Computed values

| Formula | Space group | System | experiment | Functional | Remark | Result |
|---|---|---|---|---|---|---|
| Hf₄C₂O | C2/m, #12 | - | - | r²SCAN | - | volume-normalized absorption cross section of a small nanosphere in water (400–700 nm) 16 μm²/μm³; volume-normalized absorption cross section of a small nanosphere in water (700–1350 nm) 6.3 μm²/μm³ |
| antifluorite magnesium stannide | Fm3̄m, #225 | - | shear modulus = 34.2 GPa (single crystal, isotropic average of measured single-crystal elastic constants), C11 = 82.4 GPa (300 K), C12 = 20.8 GPa | r²SCAN0 | - | G (polycrystalline average) 38.3 GPa; orientation-averaged Young's modulus 91.1 GPa; isotropic Poisson's ratio 0.188; C11 94.2 GPa; C12 26.0 GPa; C13 26.0 GPa |
| Y5PtCu4 | P4/mmm | - | - | r²SCAN | - | ΔH_f -0.43 eV atom⁻¹ |
| 4H-silicon carbide | - | nearest-neighbor P_C–Oᵢ pair | - | HSE06 | P_C–O_i(+1) is lower with its parts further apart | metastable donor level (+1/0) above E_v 2.99 eV; metastable donor level (+1/0) below E_c 0.15 eV |
| Ca3HfPt4 | P4/mmm | - | - | r²SCAN | - | reflectance (λ = 450 nm) 49 %; reflectance (λ = 550 nm) 66 %; reflectance (λ = 633 nm) 71 %; reflectance (λ = 650 nm) 71 % |
| lithium niobium oxide (Li₂NbO₃) | Immm, #71 | - | - | r²SCAN | - | volume-normalized absorption cross section of a small nanosphere in water (400–700 nm) 18 μm²/μm³; volume-normalized absorption cross section of a small nanosphere in water (700–1350 nm) 13 μm²/μm³ |
| La-Cu-In compound La₂Cu₇In₃ | P2/m, #10 | - | - | r²SCAN | - | ρλ figure of merit along the worst transport axis 18.4 ×10⁻¹⁶ Ω m² |
| Ba-Au compound Ba₂Au₁₇ | R3̄m, #166 | - | - | r²SCAN | - | V_zz(Ba) 4.24 ×10²¹ V/m²; Ba quadrupolar asymmetry parameter η_Q 0.00; magnitude of the Ba quadrupole coupling constant 24.2 MHz; highest pure quadrupole resonance frequency of barium 12.1 MHz |
| Ge (germanium) | - | Be_Ge center, in the growth that favours it most | - | r²SCAN with HSE06 band edges | further charges may be stable | charge-state 0 formation energy (E_F at the VB maximum) 1.24 eV; charge-state -1 formation energy (E_F at the VB maximum) 1.25 eV; charge-state -2 formation energy (E_F at the VB maximum) 1.30 eV |
| FrAuSiS3 | C2/m | - | - | r²SCAN+rVV10 | - | root-mean-square displacement of Fr along one axis at 0 K 0.047 Å; root-mean-square displacement of Au along one axis at 0 K 0.043 Å; root-mean-square displacement of Si along one axis at 0 K 0.053 Å; root-mean-square displacement of S along one axis at 0 K 0.058 Å |
| COSCl2 | P21/c | - | - | r²SCAN+rVV10 | - | computed electronic band gap 3.27 eV |
| MoSb₂Se | P2₁/c, #14 | Sb 3d XPS peak, reference: antimony, in space group 166 | - | r²SCAN | - | binding energy E_B (E_F = 0) 528.14 eV; chemical shift of the core level -0.06 eV; core-level shift in the initial-state approximation -0.16 eV; final-state part of the XPS binding energy shift 0.10 eV |
| Nd2AlO3N | I4mm | at 300 K | - | r²SCAN | - | intragrain lattice thermal conductivity along a for a grain size of 100 nm 6.2 W/m·K; single-grain lattice thermal conductivity κ_l (b axis, 100 nm grain) 6.2 W/m·K; lattice thermal conductivity κ_L of an individual 100 nm crystallite along the c axis 4.8 W/m·K |
| HgIn₄Te₂Se(001) | P2/m, #10 | top layer half a plane of HgTe, then 2 In | - | r²SCAN+rVV10 | - | isotropic surface stress f (tensile positive) 0.1 N/m |
| magnesium aluminum oxide spinel | Fd3̄m, #227 | - | volume = 9.42 Å³/atom (diffraction) | BEEF-vdW | - | cell volume per atom 9.8 A^3/atom |
| Zr-Al-Sn compound Zr₅Al₂Sn | Fmmm, #69 | Sn_Zr⁰ center (14-fold site), 32-atom cell | - | HSE06 | - | density of states N(E) averaged over approximately E_F ± 0.4 eV 0.753 states/eV per atom |
| platinum telluride (Pt₈Te) | I4/mmm, #139 | - | - | r²SCAN | - | volume-normalized absorption cross section of a small nanosphere in water (400–700 nm) 11 μm²/μm³; volume-normalized absorption cross section of a small nanosphere in water (700–1350 nm) 2.4 μm²/μm³ |
| Ag₂InBSe₄ | I4̄, #82 | - | - | HSE06 | - | computed electronic band gap 1.55 eV |
| cubic PZO | - | - | - | r²SCAN | has imaginary modes | most negative phonon frequency -181 cm⁻¹; largest phonon frequency in the Brillouin zone 841 cm⁻¹; frequency of the highest longitudinal optical (LO) mode at the Γ point 690 cm⁻¹ |
| Ag₃RuI₂F₆ | C2/m, #12 | - | - | r²SCAN | - | mean-field transition temperature T_MF 11 K; θ_CW -17 K; energy span of the magnon dispersion 2.5 meV; highest magnon speed 2.2 km s⁻¹ |
| barium zinc antimonide (BaZn₂Sb₂) | Pnma, #62 | K_Ba center, 12.5% K | - | HSE06 | - | computed largest spacing between adjacent energy levels near the Fermi level 0.349 eV; computed gap between the highest occupied and lowest unoccupied levels 0.000 eV |
| NaAg2ICl6 | P1 | - | - | r²SCAN+rVV10 | - | V_zz(Na) -1.23 ×10²¹ V/m²; Na quadrupolar asymmetry parameter η_Q 0.48; magnitude of the Na quadrupole coupling constant 3.10 MHz; highest pure quadrupole resonance frequency of sodium 1.61 MHz; V_zz(I) -171 ×10²¹ V/m²; I quadrupolar asymmetry parameter η_Q 0.08 |
| actinium iridium boride (Ac₂Ir₅B₄) | Fmmm, #69 | - | - | r²SCAN | - | Re(ε) at 633 nm 9.7; imaginary part of the dielectric constant at a wavelength of 633 nm 22 |
| lead cadmium tin selenide (Pb₃CdSn₂Se₆) | P1, #1 | Bi_Pb center (site 1 of 3), 1 in 6 | - | vdW-DF-cx | doubtful: it includes the strain energy of another functional's geometry | ΔE_sub 0.79 eV |
| SnGe₈Si₃ | Cm, #8 | v_Ge⁰ center (site 6 of 8), 24-atom cell, from the pure elements | - | HSE06 | doubtful: it includes the strain energy of another functional's geometry | formation energy 2.74 eV |
| pyrochlore indium germanate | - | v_Ge center | - | HSE06 | - | transition level (0/-2) above E_v 2.28 eV; transition level (0/-2) below E_c 0.81 eV; transition level (-2/-4) above E_v 2.91 eV; transition level (-2/-4) below E_c 0.18 eV |
| ReO₂ (rhenium dioxide) | Pbcn, #60 | - | - | r²SCAN | without LO-TO splitting | highest Γ-point phonon frequency 812 cm⁻¹ |
| amorphous Mo68Ta26Si6 | - | - | - | r²SCAN | a learned potential made the glass; some cells are partly ordered | 300 K resistivity by the Kubo-Greenwood (KG) method 121 μΩ-cm |
| sodium calcium mercury fluoride (Na₂CaHgF₈) | P2/m, #10 | - | - | HSE06 | - | computed electronic band gap 0.94 eV |
| wurtzite cadmium sulphide | P6₃mc, #186 | S 2p3/2 XPS peak | - | HSE06 | - | electron binding energy with the valence band edge E_v taken as zero 159.96 eV |
| Sc-Co-In compound Sc₄Co₂In₅ | P2/m, #10 | - | - | r²SCAN | - | Sc 3d orbital occupancy per atom 1.9; normalized first moment of the occupied Sc 3d projected density of states about E_F -1.72 eV; Co 3d orbital occupancy per atom 7.8; normalized first moment of the occupied Co 3d projected density of states about E_F -2.05 eV; In 5s orbital occupancy per atom 1.2; normalized first moment of the occupied In 5s projected density of states about E_F -5.67 eV |
| Nb-Mn-Pd compound NbMn₂Pd₉ | P4/mmm, #123 | - | - | r²SCAN | - | orbital-resolved DOS at E_F for Nb 4d (eV⁻¹ per Nb atom) 0.64; orbital-resolved DOS at E_F for Mn 3d (eV⁻¹ per Mn atom) 0.18; orbital-resolved DOS at E_F for Pd 4d (eV⁻¹ per Pd atom) 0.48 |